RuSe2 (Pa-3): calculated and measured properties

Formation energy. Calculations give -0.524 eV/atom with DFT-r2SCAN, -0.365 eV/atom with rVV10, -0.409 eV/atom with PET-OMat-S (machine-learned potential), -0.489 eV/atom with DFT-PBEsol, -0.473 eV/atom with r2SCAN-L, -0.437 eV/atom with optB86b-vdW, -0.537 eV/atom with B3LYP, -0.684 eV/atom with PBE0, -0.555 eV/atom with r2SCAN+D4, -0.507 eV/atom with SCAN, -0.55 eV/atom with r2SCAN+rVV10, -0.663 eV/atom with DFT-HSE06, -0.483 eV/atom with PBE+D3 and -0.417 eV/atom with DFT-PBE. In the lab it is -161.5 kJ/mol, or -0.5579 eV/atom (formation enthalpy, pyrite type, 298 K), -160 kJ/mol, or -0.56 eV per atom (formation enthalpy, at 298 K, from decomposition pressures), -175.3 kJ/mol, or -0.60562 eV/atom (formation enthalpy, 298 K) and -38.6 kcal/mol, or -0.558 eV/atom (formation enthalpy, 298 K).

Entropy at 300 K. Calculations give 80.37 J/(K mol RuSe2) with DFT-PBEsol, 81.81 J/(K mol RuSe2) with PET-OMAD-S (machine-learned potential) and 81.33 J/(K mol RuSe2) with DFT-r2SCAN. In the lab it is 80.61 J/(mol K) (standard entropy, powder, 298.15 K, adiabatic calorimetry) and 80.8 J/(mol K) (standard entropy, 298.15 K, adiabatic calorimetry).

Volume. Calculations give 17.28 Å³/atom with DFT-PBEsol, 18.18 Å³/atom with MACE-MPA-0 (machine-learned potential), 18.77 Å³/atom with rVV10, 17.74 Å³/atom with DFT-r2SCAN, 17.03 Å³/atom with DFT (LDA), 17.78 Å³/atom with optB86b-vdW, 17.44 Å³/atom with PBE+D3, 18.34 Å³/atom with RPBE, 18.5 Å³/atom with B3LYP, 17.45 Å³/atom with OFR2, 17.98 Å³/atom with PET-MAD-S 1.6 (machine-learned potential), 17.42 Å³/atom with PBE0, 17.39 Å³/atom with DFT-HSE06 and 17.98 Å³/atom with DFT-PBE. Experiment gives 17.41 Å³/atom (diffraction) and 17.42 Å³/atom (diffraction).

Cohesive energy. Calculations give 4.31 eV/atom with DFT-r2SCAN, 4.58 eV/atom with r2SCAN+rVV10, 4.31 eV/atom with the RPA on formation and cohesion (on r2SCAN's orbitals) and 4.42 eV/atom with DFT-PBE. Measurements give 4.59 eV per atom (heats of formation).

Lattice constant a. Calculations give 5.948 Å with SCAN, 5.943 Å with r2SCAN+D3, 6.008 Å with r2SCAN-L, 5.881 Å with DFT (LDA), 5.909 Å with revPBE+D3, 5.971 Å with DFT-r2SCAN, 5.975 Å with optB86b-vdW, 5.885 Å with HSEsol, 5.931 Å with DFT-HSE06, 5.946 Å with vdW-DF-cx, 5.919 Å with DFT-PBEsol, 6.132 Å with BLYP, 5.999 Å with DFT-PBE and 5.935 Å with PBE0. Measurements give 5.934 Å (diffraction), 5.933 Å (pyrite) and 5.93 Å (C2 (pyrite type), diffraction).

Density. Calculations give 8.17 g/cm³ with r2SCANh, 8.296 g/cm³ with DFT-PBEsol, 8.08 g/cm³ with DFT-r2SCAN, 7.97 g/cm³ with DFT-PBE, 8.219 g/cm³ with PBE+D3(BJ), 8.195 g/cm³ with r2SCAN+D3(BJ) and 8.16 g/cm³ with r2SCAN+rVV10. Experiment gives 8.25 g/cm³ (pyrite).

Band gap. Calculations give 4.04 eV with CAM-B3LYP, on the r2SCAN structure, 1.26 eV with DFT-HSE06, 0.24 eV with PBE+D3(BJ), 0.16 eV with DFT-PBEsol, 0.23 eV with PBE+D3, 0.59 eV with TASK, on the r2SCAN structure, 1.86 eV with PBE0, 0.26 eV with DFT-PBE, 0.73 eV with LAK, on the r2SCAN structure, 0.85 eV with DD-r2SCANH with spin-orbit coupling, on the r2SCAN structure, 0.50 eV with DFT-r2SCAN, 0.15 eV with DFT (LDA), 1.16 eV with DD-RSH-CAM with spin-orbit coupling, on the r2SCAN structure and 1.23 eV with r2SCANh. In the lab it is 0.9 eV, 1.0 eV (optical gap, pyrite, polycrystal) and 0.76 eV (single crystal, optical absorption).

Thermal expansion at 300 K. Calculations give 6.932 10⁻⁶/K with DFT-PBEsol, 7.517 10⁻⁶/K with DFT-r2SCAN and 8.338 10⁻⁶/K with PET-OMAD-S (machine-learned potential). Measurements give 8.87 10⁻⁶/K (powder, 298 K, X-ray diffraction).

Heat capacity at 300 K. Calculations give 69.57 J/(K mol RuSe2) with PET-OMAD-S (machine-learned potential), 69.42 J/(K mol RuSe2) with DFT-r2SCAN and 69.12 J/(K mol RuSe2) with DFT-PBEsol. In the lab it is 69.87 J/(mol K) (heat capacity, 298.15 K, adiabatic calorimetry), 69.9 J/(mol K) (heat capacity, 298.15 K, adiabatic calorimetry), 72.2 J/(mol K) (heat capacity, pyrite type, 298 K) and 69.96 J/(mol K) (heat capacity, powder, 298.15 K, adiabatic calorimetry).